Task: estimate the HSE result for CdZrO3 (R-3).
Answer: calculated bandgap energy 4.82 eV

Task: estimate the HSE result for NiPtP4 (P21/c).
Answer: calculated bandgap energy 0.27 eV

Task: estimate the rSCAN result for cubic VFeSb.
Answer: calculated bandgap energy 0.59 eV

Task: estimate the r²SCAN result for LiGa2Al2 (Cmmm).
Answer: calculated bandgap energy 0.00 eV

Task: estimate the GGA-PBE result for bcc Ta (at 8 GPa).
Answer: calculated bandgap energy 0.00 eV
When Ta (Im-3m) at ambient pressure is measured, the band gap is 0 eV (a metal, no gap).

Q: What does HSE06@PBE give for ZnTe?
A: The calculated bandgap energy is 2.21 eV.
In the lab, it shows a band gap of 2.26 eV (cubic, 300 K).

Q: What does LAK give for AgTaO3 (R-3c)?
A: The calculated bandgap energy is 2.48 eV.

Q: What does r²SCAN give for 2H-AgGaO2 (P63/mmc)?
A: The calculated bandgap energy is 1.11 eV.
In the lab, AgGaO2 (α, delafossite, R-3m) shows a band gap of 2.38 eV.

Task: estimate the GW (G₀W₀@PBE) result for B1 KF.
Answer: calculated bandgap energy 9.87 eV
In the lab, it shows a band gap of 10.9 eV.

Task: estimate the HSE result for Rb2GeS3 (C2/m).
Answer: calculated bandgap energy 3.30 eV

Task: estimate the r2SCAN+U result for Cr2O(PO4) (C2/c).
Answer: calculated bandgap energy 1.12 eV

Task: estimate the GW (G₀W₀@LDA) result for wurtzite SiC (started as wurtzite).
Answer: calculated bandgap energy 3.19 eV
In experiments on it, the band gap is 3.2 eV (2H).

Task: estimate the PBE0@PBE result for ordered W0.5Mo0.5Te2 (P-6m2) (-1.5% biaxial strain in the (0001) plane).
Answer: calculated bandgap energy 1.70 eV

Q: What does GGA-PBEsol give for W (-1% biaxial strain in the (001) plane)?
A: The calculated bandgap energy is 0.00 eV.
In the lab, unstrained W (Im-3m) shows a band gap of 0 eV (a metal, no gap).

Q: What does r2SCANh give for AgZn2BS4 (I-42m)?
A: The calculated bandgap energy is 3.10 eV.

Q: What does vdW-DF-C09 give for a nanosheet of CdGeI4 (Pm) (1 layer)?
A: The calculated bandgap energy is 1.97 eV.

Q: What does r2SCAN+D4 give for cristobalite-type BAsO4 (I-4)?
A: The calculated bandgap energy is 5.04 eV.

Task: estimate the HSE06@PBE result for B1 NaBr.
Answer: calculated bandgap energy 5.31 eV
In experiments on it, the band gap is 7.7 eV (single crystal).

Q: What does GGA-PBEsol give for AuSn3 (Pm-3m)?
A: The calculated bandgap energy is 0.00 eV.

Q: What does GGA-PBE give for the 2H-Ge(0001) surface (13.4 Å film, hydrogen-capped)?
A: The calculated bandgap energy is 0.00 eV.

Task: estimate the DD-RSH-CAM with spin-orbit coupling result for Cu3TaTe4 (P-43m).
Answer: calculated bandgap energy 1.71 eV

Q: What does HSE give for Mg3Br4Cl2 (C2/c)?
A: The calculated bandgap energy is 5.89 eV.

Q: What does GGA-PBE give for Ni2Si (I4/mmm)?
A: The calculated bandgap energy is 0.00 eV.
Experimentally, Ni2Si (Pnma) has a band gap of 0 eV (metallic, no gap).

Q: What does HSE give for LiCoF4 (Cmmm)?
A: The calculated bandgap energy is 4.19 eV.

Task: estimate the HSE result for NaLaTi2O6 (R32).
Answer: calculated bandgap energy 3.62 eV

Task: estimate the optB88-vdW result for Ti3AlC (Pm-3m) (-0.75% biaxial strain in the (001) plane).
Answer: calculated bandgap energy 0.00 eV

Task: estimate the r²SCAN result for CsGeH3 (R3m).
Answer: calculated bandgap energy 2.28 eV

Q: What does r²SCAN give for YAu8 (P-31m)?
A: The calculated bandgap energy is 0.00 eV.

Q: What does GW (G₀W₀@r2SCAN) give for ZnInGaTe4 (I-4) (start: r²SCAN)?
A: The calculated bandgap energy is 1.67 eV.

Q: What does r²SCAN give for Th2O(PO4)2 (C2/m)?
A: The calculated bandgap energy is 5.80 eV.

Task: estimate the HSE06@PBE result for CaCN2 (R-3m) (at 5 GPa).
Answer: calculated bandgap energy 4.99 eV

Q: What does GGA-PBE give for Ti2RhCu (P4mm)?
A: The calculated bandgap energy is 0.00 eV.